Compound & Symmetry & System & Theory & Remark & Result & measured \\
\hline
rhombohedral ClHRb$_{2}$ & R$\bar{3}$m & - & r2SCAN+rVV10 & - & electron effective mass for density of states calculations 0.51 m_0; N$_{C}$ (300 K) 9.1e+18 cm^-3; energy separation to the next conduction band 1.74 eV; effective mass (holes) 7.5 m_0; hole DOS effective mass 17 m_0; effective density of states in the valence band at 300 K 1.7e+21 cm^-3 & - \\
BeO & F-43m & - & DFT (PBEsol) & - & mean atomic volume 6.9 A^3/atom & BeO (P63mc): volume = 6.90 Å³/atom (diffraction) \\
monoclinic LuVF$_{6}$ (lutetium vanadium fluoride) & C2/m & - & r2SCAN+U & - & energy above the convex hull 39 meV/atom; ρ$_{calc}$ 4.36 g/cm3 & - \\
monoclinic calcium bismuth tantalate & C2/m & - & DFT (r2SCAN) & - & shear modulus 54.2 GPa; tensile modulus 134 GPa; Poisson's ratio 0.24; ρ$_{calc}$ 8.34 g/cm3; hydrostatic bulk modulus 67.0 GPa; universal elastic anisotropy (A$_{U}$) 5.7 & - \\
ZnO(10$\bar{1}$0) [P6$_{3}$mc]/AlN(10$\bar{1}$0) [P6$_{3}$mc] interface & - & - & r2SCAN+rVV10 & - & interface separation energy 4.36 J m⁻²; shortest nearest-neighbour distance across the interface 1.82 Å; interface dipole barrier -0.0911 eV & - \\
tetragonal AsFeNTh & P4/nmm & - & DFT (r2SCAN) & - & bulk elastic modulus 90 GPa & - \\
Y2NbRu5B2 & P4/mbm & - & DFT (r2SCAN) & - & mean atomic volume 14.4 A^3/atom & - \\
TmCo2B2C & #139 & (112) facet, top layer B, then TmCo2C & DFT (r2SCAN) & 4f moments left out & magnetic moment within the atomic spheres of the uppermost Co atoms 1.40 Bohr magnetons & - \\
orthorhombic La$_{2}$Rh$_{5}$Ge$_{4}$ (lanthanum rhodium germanide) & Fmmm & - & DFT (r2SCAN) & - & mean ε2 over 800–2500 nm (interband only, no Drude term) 34 & - \\
hexagonal LiBaAs (lithium barium arsenide) & P$\bar{6}$m2 & point defect Li$_{i}$ & r2SCAN+rVV10 with HSE06 band edges & further charges may be stable & luminescence band width at 300 K for capture of a hole by the defect with charge 0 0.28 eV & - \\
triclinic BaIn$_{2}$CrF$_{8}$ (barium indium chromium fluoride) & P$\bar{1}$ & - & r2SCAN + spin-orbit coupling & - & magnetocrystalline anisotropy constant 0.30 MJ/m³; magnetic anisotropy energy (MAE) 0.37 meV per magnetic atom; anisotropy field 3.2 T; hardness parameter κ 2.57; theoretical maximum energy product 11 kJ/m³; spin magnetization μ₀M 0.24 T & - \\
Fe$_{0.25}$W$_{0.75}$ & Im$\bar{3}$m & random-alloy phase & DFT (r2SCAN) & - & alloy mixing energy E$_{mix}$ 152.8 meV/atom; enthalpic interaction parameter 0.815 eV per shared site; total spin moment per atom 0.61 Bohr magnetons per atom; ρ$_{calc}$ 16.81 g/cm3; relative volume deviation from Vegard's law 1.4 % & - \\
monoclinic NaInGaI$_{3}$ (sodium indium gallium iodide) & P2$_{1}$/m & - & r2SCAN+rVV10 & - & energy above the convex hull 67 meV/atom; crystal binding energy relative to isolated atoms 2.60 eV atom⁻¹; ρ$_{calc}$ 4.55 g/cm3; ΔH$_{f}$ (incl. SOC) -0.722 eV atom⁻¹ & - \\
9R-barium ruthenate & - & +3.6% shear strain between [1-100] and [11-20] & DFT (r2SCAN) & without LO-TO splitting & top zone-centre optical mode 661 cm-1 & unstrained BaRuO3 (9-layer polytype, R-3m): highest zone-centre phonon = 625 cm⁻¹ (single crystal, 300 K, Raman scattering) \\
TiMnTe4 & P-3m1 & - & DFT (LDA) & - & lowest ω$_{opt}$(Γ) (< 0 if imaginary) 29.23 cm-1 & - \\
sodalite-type Al$_{6}$Cd$_{4}$O$_{12}$Te & - & conduction electrons & r2SCAN + spin-orbit coupling & - & peak τ-scaled power factor σS²/τ at 300 K 2.4 ×10¹⁰ W/(m K² s); peak τ-scaled power factor σS²/τ at 600 K 6.7 ×10¹⁰ W/(m K² s); peak τ-scaled power factor σS²/τ at 900 K 12 ×10¹⁰ W/(m K² s) & - \\
orthorhombic Ca$_{3}$AlN$_{3}$ (calcium aluminum nitride) & Cmce & at 300 K & DFT (r2SCAN) & - & lattice thermal conductivity κ$_{L}$ of an individual 100 nm crystallite along the a axis 2.8 W m-1 K-1; lattice thermal conductivity along the b axis within a single 100 nm grain 3.8 W m-1 K-1; c-axis κ$_{ph}$ within one 100 nm crystallite 3.2 W m-1 K-1 & - \\
tetragonal Ba-Ti-Ir compound BaTiIr & P4/nmm & - & DFT (r2SCAN) & - & mean atomic volume 30.0 A^3/atom & - \\
monoclinic AgPS$_{3}$ & C2/m & - & r2SCAN + spin-orbit coupling & - & intrinsic charge-carrier density (n$_{i}$, 900 K) 2.9e+16 cm^-3 & - \\
Nb(110) on LaAlO3(11−20) (rhombohedral perovskite structure) & - & - & r2SCAN+rVV10 & this method failed a lab check: a work of adhesion's change between two substrates & work of interfacial separation per unit area 1.95 J m⁻²; adhesion energy W$_{ad}$ (capped at twice the metal's surface energy) 1.95 J m⁻²; wetting angle 102 degrees & - \\
monoclinic Co$_{3}$F$_{5}$O & Cm & - & r2SCAN+U & - & electron effective mass 43.00 m_0 & - \\
4H-SiC & P63mc & interstitial Ru & DD-RSH-CAM & - & zero-phonon line (ZPL) for hole capture at q = +1 2.24 eV; Franck-Condon shift d$_{FC}$ for capture of a hole by a center of charge +1 0.38 eV; mean phonon energy ħω for hole capture at q = +1 95 meV; lower bound on the Huang–Rhys factor S for hole capture in charge state +1 4.0; classical activation energy for non-radiative capture of a hole by the defect with charge +1 2.26 eV; E$_{em}$ (radiative h⁺ capture, initial charge +1) 1.86 eV & - \\
La$_{2}$SiO$_{5}$(10$\bar{1}$) [P2$_{1}$/c]/Si(111) [Fd$\bar{3}$m] interface, fit 2 & - & - & r2SCAN+rVV10 & - & shortest nearest-neighbour distance across the interface 1.71 Å & - \\
AlInAs$_{2}$(112) [P$\bar{4}$m2] [zincblende (110)] with an AlGaAs$_{2}$(100) [P$\bar{4}$m2] [zincblende (110)] overlayer, fit 3 & - & - & r2SCAN+rVV10 with HSE06 band edges & not checked against measurements & ΔE$_{v}$ (AlGaAs$_{2}$ relative to AlInAs$_{2}$) -0.14 eV; ΔE$_{c}$ (AlGaAs$_{2}$ relative to AlInAs$_{2}$) 0.21 eV & - \\